Computed values

[PBEsol] PdCs2Cl4F (I4/mmm): net spin moment = 0.00 μB/atom
[PBEsol] TiAs (Fm-3m): ω_log = 15.8 meV, defect-free London length λL = 51 nm, ξ_clean = 68 nm, Fermi-surface variation of the superconducting energy gap Δ = 89 %, electron–phonon coupling constant times mean square phonon energy = 254 meV²
[r²SCAN] GaAlS3 (Cc): calculated VBM–CBM gap = 2.81 eV
[r²SCAN] åkermanite (MgCa2Si2O7): net spin moment = 0.00 μB/atom
[r2SCAN linear response] Cr2O3 (R32), transition: Néel: T_N^MFA (linear response) = 739 K, paramagnetic Curie temperature θp from linear-response theory = -400 K, spin-wave bandwidth (linear response) = 192 meV, magnon velocity from linear response = 17.5 km s⁻¹ [measured: Cr2O3 (Al2O3 type, R-3c): Curie-Weiss temperature = -485 K]
[PBE] LaPt4B (P6/mmm): crystal density = 15.13 g cm⁻³, energy above the convex hull of competing phases = -29 meV/atom, atomisation energy per atom = 6.25 eV/atom, N(EF) = 0.30 per eV per atom
[PBEsol] CuAl (P-6m2): V/N = 13.2 A^3/atom [measured: CuAl (C2/m): volume = 14.03 Å³/atom (diffraction)]
[GW (G₀W₀@PBE)] orthorhombic SiS2 (Ibam), (100)-plane biaxial strain: -1.2%: calculated minimum direct energy gap = 4.723 eV
[PBEsol, quasi-harmonic to first order] MgS (F-43m): direction-averaged linear CTE at 300 K from PBEsol = 4.9 10⁻⁶/K, average linear thermal expansion coefficient from 300 to 1000 K calculated with PBEsol = 6.1 10⁻⁶/K, average Grüneisen parameter at 300 K (PBEsol) = 0.52, (∂P/∂T)_V at 300 K from PBEsol = 0.84 MPa/K [measured: MgS (cubic, Fm-3m): linear thermal expansion coefficient = 14.6 10⁻⁶/K]
[r²SCAN] TlSb2 (Imma): V/N = 31.8 A^3/atom
[PBE] Sn2Se3 (Pnma): net spin moment = 0.00 μB/atom
[r2SCAN+U] MnTaO3F (Pc): E_f = -2.97 eV/atom